Simulation summary

* Er0.5Si0.5O1.07N0.46 deposited on gallium nitride: r2SCAN with hybrid band edges (remark: a learned potential made the glass; 4f levels left out) hole barrier height 0.22 eV
* AlPd4NiP (space group P4/mmm): DFT (r2SCAN) free-carrier plasma energy without interband screening 2.98 eV, minimum unscreened plasma energy over polarizations 2.81 eV, lowest volume plasmon energy E_p 18.26 eV, −Re(ε)/Im(ε) at a wavelength of 633 nm 0.45, fraction of incident sunlight absorbed by an opaque specimen 35 %, luminous transmittance of a 10 nm thick film 21 %
* PaCaCl6 (space group R-3): r2SCAN+rVV10 shifted to the HSE06 gap RI (long-wavelength limit) 1.72, clamped-ion dielectric permittivity ε(∞) 2.97, real refractive index (589 nm) 1.75, Δn(λ → ∞) 0.000, optical birefringence at 589 nm 0.001, Abbe no. 44
* NbSrNO2 (space group P4mm): r2SCAN+D3(BJ)-ATM min. optical phonon freq. at Γ (imag. as negative) 140.1 cm^-1, average ε_∞ 5.068, orientationally averaged refractive index in the long-wavelength limit 2.251, optical anisotropy Δn (n_e − n_o) 0.085
* AlIn2AsSe3 (space group Cm): r2SCAN+rVV10 modulus of rigidity 20.6 GPa, E-modulus 52.2 GPa, transverse contraction ratio 0.27, mass density 4.96 g/cm^3, bulk modulus of elasticity 37.4 GPa, elastic anisotropy index Aᵁ 1.4
* C3H2Cl3N3 (space group P21/c): r2SCAN+rVV10 occupation n_2p per C atom 2.0, mean energy of the filled carbon 2p states measured from the valence band edge -5.16 eV, occupation n_1s per H atom 0.5, mean energy of the filled hydrogen 1s states measured from the valence band edge -7.44 eV, occupation n_2p per N atom 3.7, mean energy of the filled nitrogen 2p states measured from the valence band edge -3.55 eV
* Cd3HgS4 (space group P-43m), S_Hg center: r2SCAN+rVV10 with HSE06 band edges ε(+1/+2) − E_v 0.15 eV, E_c − ε(+1/+2) 1.51 eV, ε(0/+1) − E_v 0.61 eV, donor ionization energy (0/+1) 1.05 eV, acceptor ionization energy (−1/0) 1.53 eV, E_c − ε(−1/0) 0.13 eV
* Rh2MgSi (space group P4/mmm): hybrid DFT (HSE06) (remark: doubtful: it includes the strain energy of another functional's geometry) ΔH_f -0.97 eV per atom
* Eu3SbO7 (space group Cmcm): DFT (r2SCAN) energy above the convex hull 0.0 meV per atom, cohesive energy 5.41 eV per atom, mass density 7.51 g/cm^3, ΔH_f (incl. SOC) -2.786 eV per atom
* AgZrHf (100) surface (space group P4/nmm), film thickness 7.7 Å: DFT (PBEsol) surface formation energy 1.83 J/m²
* Zn2Au4Pd3 (space group Immm): DFT (r2SCAN) Fermi-level density of states g(E_F) in the presence of SOC 0.31 per eV per atom
* C5H10N3O4P (space group P-1): r2SCAN+rVV10 shifted to the HSE06 gap direct-transition absorption onset at α = 1 × 10⁴ cm⁻¹ 4.32 eV, computed absorption onset energy minus bandgap 0.08 eV, direct-transition absorption onset at α = 10 × 10⁴ cm⁻¹ 4.33 eV, direct absorption coefficient at 589 nm 0.00 per μm, ideal solar conversion efficiency of a 0.5 micron thick PV cell without phonon-assisted absorption 0.0 %
* CaSiF6 (calcium hexafluorosilicate) (space group P42/mcm): a hybrid's calculation of manganese's light (HSE06 ΔSCF on r2SCAN+U's structure, scaled to measurement) Mn²⁺ photoluminescence (PL) energy 2.52 eV
* Hf2La3N6 (space group I4/mmm): DFT (r2SCAN) R(450 nm) 27 %, R(550 nm) 23 %, R(633 nm) 23 %, R(650 nm) 23 %
* CaB2O2(OH)4 (space group C2/c), electrons: HSE06 + SOC Seebeck coefficient (1e+18 cm⁻³ doping, 600 K) -507 μV K⁻¹, Seebeck coefficient (1e+19 cm⁻³ doping, 600 K) -311 μV K⁻¹, Seebeck coefficient (1e+20 cm⁻³ doping, 600 K) -134 μV K⁻¹
* NiPd2Ta (space group P4/mmm), biaxially strained by -1.2% in the (001) plane: vdW-DF2 magnetic moment 0.16 Bohr magnetons per atom